Simulation summary

| Formula | Space group | System | Functional | Remark | Result | lab value |
|---|---|---|---|---|---|---|
| La2RhSn8 | P4/mmm | - | DFT (r2SCAN) | - | reflectivity (450 nm) 63 %; reflectivity (550 nm) 67 %; reflectivity (633 nm) 67 %; reflectivity (650 nm) 67 % | - |
| Zr₃TiO₈ | #121 | - | DFT (r2SCAN) | - | atomic volume 11.1 Å³/atom | - |
| In0.3125Ga0.6875As/InAs0.6875P0.3125 on GaAs0.4375Sb0.5625(110) | - | - | HSE06 with spin–orbit coupling | - | CBO (InAs₀.₆₈₇₅P₀.₃₁₂₅ − In₀.₃₁₂₅Ga₀.₆₈₇₅As) 0.124 eV; VBO (In₀.₃₁₂₅Ga₀.₆₈₇₅As − InAs₀.₆₈₇₅P₀.₃₁₂₅) 0.065 eV; calculated Eg(In₀.₃₁₂₅Ga₀.₆₈₇₅As) 0.468 eV; calculated Eg(InAs₀.₆₈₇₅P₀.₃₁₂₅) 0.656 eV | - |
| Fe₁₄IrGa | #65 | - | DFT (r2SCAN) | - | net magnetic moment μ 2.38 μB per atom | - |
| LaCuGe | #194 | - | DFT (r2SCAN) | - | lanthanum electric field gradient (Vzz) -2.54 ×10²¹ V/m²; asymmetry parameter of the electric field gradient at La 0.00; magnitude of the La quadrupole coupling constant 12.6 MHz; highest La NQR frequency 2.71 MHz; copper electric field gradient (Vzz) 9.01 ×10²¹ V/m²; asymmetry parameter of the electric field gradient at Cu 0.00 | - |
| MgZn₃Te₄ | #121 | - | hybrid DFT (HSE06) | - | ε∞ 6.67; refractive index 2.58; optical anisotropy Δn 0.003; R (below Eg) 0.195; electronic contribution to the polarizability 36.7 Å³ per formula unit | - |
| C12H12N2Te2 | P-1 | - | r2SCAN+rVV10 | - | average net Bader charge per C atom 0.12 e; average net Bader charge per H atom 0.05 e; average net Bader charge per N atom -1.32 e; average net Bader charge per Te atom 0.35 e | - |
| CaLaFe₂C₂ | #74 | - | DFT-LDA | - | formation energy from the elements -0.17 eV/atom | - |
| Cu₄Au₃Al₄ | #139 | - | DFT (r2SCAN) | - | bandwidth of hyperbolic dispersion 0.00 eV; mean interband ε″ (800–2500 nm) 34 | - |
| CoPd₄In₃ | #10 | biaxially strained by +0.8% in the (001) plane | PBEsol+DMFT | - | long-time d-shell moment in the paramagnet (maximum over sites) 1.457 μB; largest unscreened (instantaneous) d-shell local moment 1.763 μB; m*/m_band 4.644 | - |
| alpha′-Ga₂S₃ | #9 | under biaxial strain of +2.4% in the (001) plane, other dimensions fixed | DFT (PBEsol) | - | min. optical phonon freq. at Γ (imag. as negative) 68.75 1/cm; mean electronic dielectric constant ε∞ 6.057; long-wavelength refractive index n∞ averaged over polarisation directions 2.461 | unstrained Ga2S3 (γ, F-43m): electronic permittivity = 5.8 (298 K, infrared reflectivity) |
| Ba₄Hg₂BiAsSb₂ | #6 | - | DFT (PBEsol) | - | formation energy from the elements -0.82 eV/atom | - |
| Cs₃AsS₄ | #217 | - | hybrid DFT (HSE06) | - | calculated bandgap energy 3.43 eV | - |
| Na₂Mn₃O₇ | #2 | - | DFT (r2SCAN) | - | atomic volume 11.2 Å³/atom | volume = 11.43 Å³/atom (diffraction) |
| Zn₂FeRh₃O₈ | #166 | - | r2SCAN+U | - | per-axis rms displacement of Zn atoms from equilibrium at 0 K 0.041 Å; per-axis rms displacement of Fe atoms from equilibrium at 0 K 0.041 Å; per-axis rms displacement of Rh atoms from equilibrium at 0 K 0.029 Å; per-axis rms displacement of O atoms from equilibrium at 0 K 0.050 Å | - |
| trigonal SnS₂(0001)/rhombohedral Al₄C₃(0001) interface | - | - | r2SCAN+rVV10 | - | work of separation per unit area 0.47 J/m^2; shortest nearest-neighbor distance across the interface 2.59 Å; interface dipole (ID) 1.56 eV | - |
| Ti3Cu2O | P4132 | - | DFT (r2SCAN) | - | N(EF) 0.67 per eV per atom | - |
| 4H-ZnS | #186 | uniaxial strain ε = +2% along [11-20] | HSE12 | - | calculated lowest direct band-gap energy E_dir 3.712 eV | unstrained ZnS (4H, P63mc): band gap = 3.85 eV |
| CsTl4Sb2 | Cmmm | - | r2SCAN+rVV10 | - | shear modulus 8 GPa; Young's modulus E 22 GPa | - |
| PtTeSe on phosphorene | - | - | r2SCAN+rVV10 with HSE06 band edges | this method failed a lab check: barrier for holes | VBO (phosphorene − PtTeSe) 0.175 eV | - |
| Sr₃Pt₄Cd₇ | #71 | - | DFT (r2SCAN) | - | frequency of the highest optical mode at q = 0 neglecting LO–TO splitting 153 1/cm; lowest optical phonon frequency 40 1/cm; frequency of Sr vibrating in phase with its periodic images 110.7 1/cm | - |
| Sc₂ZnAl₂ | #12 | - | DFT (r2SCAN) | - | average net Bader charge per Sc atom 1.42 e; average net Bader charge per Zn atom -1.74 e; average net Bader charge per Al atom -0.55 e | - |
| Ba₂Mg₃Cd | #194 | - | DFT (r2SCAN) | - | ρλ along the worst axis 40.6 ×10⁻¹⁶ Ω m² | - |
| MgMnFeS3 | P3m1 | - | r2SCAN+rVV10 | - | atomic volume 16.7 Å³/atom | - |
| Rb₂K₂RhO₄ | #12 | - | DFT (r2SCAN) | - | formation energy from the elements -1.30 eV/atom | - |
| RbFeIrAs₂ | #119 | - | DFT (r2SCAN) | - | average net Bader charge per Rb atom 0.78 e; average net Bader charge per Fe atom 0.61 e; average net Bader charge per Ir atom -0.57 e; average net Bader charge per As atom -0.41 e | - |
| InTi₃Se₆ | #8 | - | r2SCAN+rVV10 | - | net magnetic moment μ 0.00 μB per atom | - |
| CaBi₄S₇ | #8 | - | r2SCAN with spin–orbit coupling | The undoped crystal's own electrons and holes change the coefficient by 10 μV/K or more up to 10¹⁹ per cm³ at 900 K, and the second set's often at heavier doping and lower temperature too. Those values, of which some even have their sign reversed, hang on the gap, and on giving electrons and holes the same relaxation time. r2SCAN usually makes a gap too narrow. HSE06 gives these bands a gap of 1.00 eV | intrinsic thermopower at 600 K -302 μV K⁻¹; intrinsic thermopower at 900 K -260 μV K⁻¹ | - |
| BaCaCdPAs | #36 | (010) face, 8.6 Å thin film | DFT (PBEsol) | - | surface IP 2.39 eV | - |
| trigonal Ni₂In₃(0001)/body-centered tetragonal In(101) interface | - | - | r2SCAN+rVV10 | - | work of separation per unit area 1.59 J/m^2; shortest nearest-neighbor distance across the interface 2.64 Å; contact potential difference Φ(Ni₂In₃) − Φ(In) 0.331 eV | - |
| Co₂SnGe | #14 | - | DFT (PBEsol) | without LO-TO splitting | highest phonon wavenumber at q = 0 (without LO–TO splitting) 316 1/cm | - |
| NaRhZrO₄ | #74 | Zr self-interstitial | r2SCAN with HSE06 band edges | further charges may be stable | E_ZPL (hole capture, initial charge +2) 1.62 eV; classical hole capture barrier from the configuration coordinate diagram (initial charge +2) 0.05 eV | - |